Task: estimate the r2SCAN meta-GGA result for triclinic Sr4Zr3TiO12 in P-1, triclinic.
Answer: maximum phonon wavenumber 812 cm-1, arithmetic mean of the phonon frequencies 303 cm-1, ΘD from the first moment of the phonon DOS 580 K, largest phonon DOS gap 143 cm-1, phonon zero-point energy EZP 56.3 meV atom⁻¹ and specific heat at constant volume at 298 K 0.471 J g⁻¹ K⁻¹

Task: estimate the r2SCAN meta-GGA result for hexagonal TmAgSi in P-62m, hexagonal.
Answer: reflectance at a wavelength of 450 nm 46 %, reflectance at a wavelength of 550 nm 46 %, reflectance at a wavelength of 633 nm 47 % and reflectance at a wavelength of 650 nm 48 %

Task: estimate the r²SCAN+rVV10 result for orthorhombic La4BiNTe in Cmcm, orthorhombic.
Answer: volume per atom 29.4 A^3/atom

Task: estimate the r2SCAN meta-GGA result for SrPt4Ga2 in P42/mnm.
Answer: interband contribution to ε2 at 3 eV 14 and interband contribution to ε2 at 5 eV 5.0

Task: estimate the HSE06 + spin-orbit coupling result for monoclinic BaAgAuSiTe4 in C2, monoclinic.
Answer: undoped electrical conductivity over relaxation time along the third principal axis at 300 K 0.00019 ×10¹⁸ per Ω m s, undoped electrical conductivity over relaxation time along the third principal axis at 600 K 0.037 ×10¹⁸ per Ω m s and undoped electrical conductivity over relaxation time along the third principal axis at 900 K 0.27 ×10¹⁸ per Ω m s

Task: estimate the r²SCAN+rVV10 with HSE06 band edges result for the cubic CdS(110)/Sr2SnS4(100) heterojunction, fit 2.
Answer: VBO (CdS − Sr2SnS4) 0.294 eV and CBO (CdS − Sr2SnS4) -1.18 eV

Task: estimate the HSE06 hybrid DFT result for BiBO3 in R-3c.
Answer: calculated energy band gap 3.71 eV

Q: What does r2SCAN meta-GGA give for orthorhombic TaW3Mo4 in Pmmm, orthorhombic (biaxial ε∥ = +1.5%, (100) plane) (remark: without LO-TO splitting)?
A: The maximum zone-center phonon frequency (no LO-TO splitting) is 251 cm-1.

Task: estimate the r2SCAN meta-GGA result for tetragonal NbCu3Zn2 in P4/mmm, tetragonal.
Answer: absorption cross section per particle volume (C_abs/V) for a small sphere immersed in water, 400 to 700 nm 20 μm²/μm³ and absorption cross section per particle volume (C_abs/V) for a small sphere immersed in water, 700 to 1350 nm 2.9 μm²/μm³

Task: estimate the r2SCAN meta-GGA result for monoclinic Au8Sn3 in C2/m, monoclinic.
Answer: lightness in the CIE L*a*b* color space 86, CIE 1976 a* coordinate 1, CIELAB b* 3 and chroma (C*ab) 3

Q: What does r²SCAN+rVV10 give for orthorhombic La3SnN2 in Pmmn, orthorhombic?
A: The bulk modulus B0 is 57 GPa.

Q: What does r2SCAN meta-GGA give for tetragonal Ca2MnPt4Ge3 in P-4m2, tetragonal?
A: The density of electronic states at εF is 0.54 per eV per atom.

Task: estimate the MACE-MPA-0 (machine-learned potential) result for cubic CoSe in Fm-3m, cubic.
Answer: volume per atom 15.7 A^3/atom
Measurements on CoSe (P63/mmc) find a volume of 15.12 Å³/atom (diffraction).

Task: estimate the r²SCAN+rVV10 result for tetragonal TlHBr2 in I4/mcm, tetragonal.
Answer: E_above_hull 0.0 meV atom⁻¹, E_coh per atom 2.53 eV atom⁻¹, mass density 5.65 g/cm3 and formation energy per atom including spin-orbit coupling -0.571 eV atom⁻¹

Task: estimate the r2SCAN meta-GGA result for V2Mo13 in P-1.
Answer: elastic tensor component C24 -22.1 GPa, elastic tensor component C25 -20.0 GPa, elastic tensor component C26 18.2 GPa, elastic tensor component C34 26.8 GPa, elastic tensor component C35 -15.9 GPa and elastic tensor component C36 -9.3 GPa

Task: estimate the r²SCAN+U result for trigonal Cs2UCl6 in P-3m1, trigonal.
Answer: 5p-projected electron count per Cs site in the occupied bands 6.0, Cs 5p-band center vs. VBM (occupied states) -7.31 eV, 6d-projected electron count per U site in the occupied bands 2.2, 5f-projected electron count per U site in the occupied bands 2.8, U 5f-band center vs. VBM (occupied states) -0.85 eV and 3p-projected electron count per Cl site in the occupied bands 5.4